DFT results

Within PBE, α-MoB2 (P6/mmm) (at 12 GPa) is found to have a cell volume per atom of 8.5 Å^3/atom. In experiments on MoB2 (P6/mmm) at ambient pressure, the volume is 8.14 Å³/atom (diffraction). Within PET-MAD-S 1.6 (machine-learned potential), ZrTiSi2 (Pmn21, orthorhombic) (-2% [001] uniaxial strain) is found to have a cell volume per atom of 16.1 Å^3/atom. Hg2Bi (Fd-3m, cubic) was studied in PET-OMat-S (machine-learned potential), where its cell volume per atom equals 27.2 Å^3/atom. HfBe (Cmmm, orthorhombic) was studied in PBEsol, where its cell volume per atom equals 14.8 Å^3/atom. Hg3CdTe4 (P-43m, cubic) was studied in r2SCAN, where its cell volume per atom equals 35.4 Å^3/atom. In2GaN3 (P-3m1, trigonal) was studied in PBE, where its cell volume per atom equals 11.9 Å^3/atom. Within r²SCAN+rVV10, CaAgN (Fddd, orthorhombic) is found to have a cell volume per atom of 16.3 Å^3/atom. H2SCl2O4 (Cm, monoclinic) was studied in PBE+D3, where its cell volume per atom equals 15.3 Å^3/atom. NaCuS4 (P2/m, monoclinic) was studied in r2SCAN, where its cell volume per atom equals 18.8 Å^3/atom. Within r2SCAN, Ac4Ge3 (I-43d, cubic) is found to have a cell volume per atom of 33.6 Å^3/atom. hexagonal lanthanum sesquioxide (P-3m1, trigonal) (-1.2% [0001] uniaxial strain) was studied in LAK, where its cell volume per atom equals 16.9 Å^3/atom. In the lab, unstrained La2O3 (Ia-3) shows a volume of 18.62 Å³/atom (diffraction). Within r2SCAN, La2Ir3Pt (R-3m, rhombohedral) is found to have a cell volume per atom of 19.2 Å^3/atom.